Calculated properties

When MnHCl₃ (P1̄, No. 2) is calculated with r2SCAN+U+rVV10, the CBM effective mass is 2.50 m_e.

We ran r2SCAN+rVV10 on C₄H₉NO₄S (Pc, No. 7) and found that its second-order elastic constant C11 is 17.1 GPa, its second-order elastic constant C12 is 9.1 GPa, its second-order elastic constant C13 is 12.7 GPa, its second-order elastic constant C22 is 37.6 GPa, its second-order elastic constant C23 is 18.4 GPa and its second-order elastic constant C33 is 32.6 GPa.

We ran r²SCAN on CaLa₂Pd (Pnma, No. 62) and found that its total magnetic moment per atom is 0.12 μB per atom.

When Mg₆Se₅S(111) surface (C2/m, No. 12) (outermost layer Mg₂Se₂, subsurface Mg₂SeS) is calculated with r²SCAN, the vertical relaxation of surface magnesium (negative towards the centre of the slab) is -0.27 Å and the vertical relaxation of surface selenium (negative towards the centre of the slab) is 0.15 Å.

We ran r2SCAN+U on Sr₂CrO₄ (P2₁/c, No. 14) and found that its Cr 3d orbital occupancy per atom is 4.0, its Cr 3d-band center vs. VBM (occupied states) is -3.71 eV, its O 2p orbital occupancy per atom is 5.1 and its O 2p-band center vs. VBM (occupied states) is -3.58 eV.

We ran r²SCAN on AgAu5Zn6 (Immm) and found that its second-order elastic constant C11 is 180 GPa, its second-order elastic constant C12 is 125 GPa, its second-order elastic constant C13 is 79.2 GPa, its second-order elastic constant C22 is 131 GPa, its second-order elastic constant C23 is 126 GPa and its second-order elastic constant C33 is 181 GPa.

When La3Ga2CrO9 (P-3m1) is calculated with r2SCAN+U, the enthalpy of formation is -3.06 eV/atom.

We ran r2SCAN+rVV10 on Rb3NpPu3S8 (R-3m) and found that its enthalpy of formation is -1.94 eV/atom.

We ran r2SCAN+rVV10 with HSE06 band edges on a tetragonal Nb₃B₂(100)/orthorhombic Ag₂BaSnS₄(001) stack (remark: this method failed a lab check: a barrier's change between two metals on one substrate) and found that its n-SBH is 0.829 eV and its p-SBH is 0.492 eV.

We ran r2SCAN+rVV10 on ordered Ba₀.₅Ca₀.₅Sb₂ (Pm, No. 6) (remark: metallic, and in good metals electrons carry most of the heat) and found that its B/G ratio is 1.83, its longitudinal speed of sound is 3.31 km s⁻¹, its transverse speed of sound is 1.86 km s⁻¹, its mean sound velocity v_m is 2.07 km s⁻¹, its Debye temperature is 194 K and its κ_min is 0.39 W/m·K.

We ran r²SCAN on KRhP4O12 (C2/m) and found that its electron DOS effective mass is 12 m_e, its effective DOS N_c (T = 300 K) is 9.9e+20 cm⁻³, its ΔE to next CB is 0.00 eV, its hole effective mass m_h* is 9.4 m_e, its DOS effective mass m*_DOS (holes) is 15 m_e and its valence band effective density of states N_v at 300 K is 1.4e+21 cm⁻³.

When Li₄Au₂InSn (I4̄2d, No. 122) is calculated with r²SCAN, the lowest principal plasma energy is 6.02 eV, the ratio of the two largest principal plasma energies (smaller/larger) is 1, the solar absorptivity of a planar surface is 24 %, the daylight transmittance at a film thickness of 10 nm is 69 %, the Q_LSP (−ε′/ε″) at 633 nm is 3.43 and the R(633 nm) is 86 %.

We ran r2SCAN+rVV10 with HSE06 band edges on the rhombohedral Bi₂Te₂Se(0001)/monoclinic Ga₄GeO₈(201̄) heterojunction and found that its ΔE_v (Bi₂Te₂Se relative to Ga₄GeO₈) is 4.18 eV.

When Cs₂SnI₆(331) surface (Fm3̄m, No. 225) (outermost layer 2 I (out of CsI₃), subsurface CsI (out of CsI₃) and Sn) is calculated with r2SCAN+rVV10, the mean in-plane tensile surface stress is 0.0 N/m.

We ran r²SCAN on TiBi₂(011) surface (Fddd, No. 70) and found that its WF is 4.16 eV.

We ran MS-B86bl on a K dopant on a Ti site in alpha-PbO2-type titanium dioxide (on 1 of 8 sublattice sites) (remark: doubtful) and found that its computed largest E_g near the Fermi energy is 1.200 eV. When TiO2 (Pbcn) is measured, the band gap is 3.18 eV (powder, nanostructure, valence-loss EELS and UV-VIS diffuse reflectance).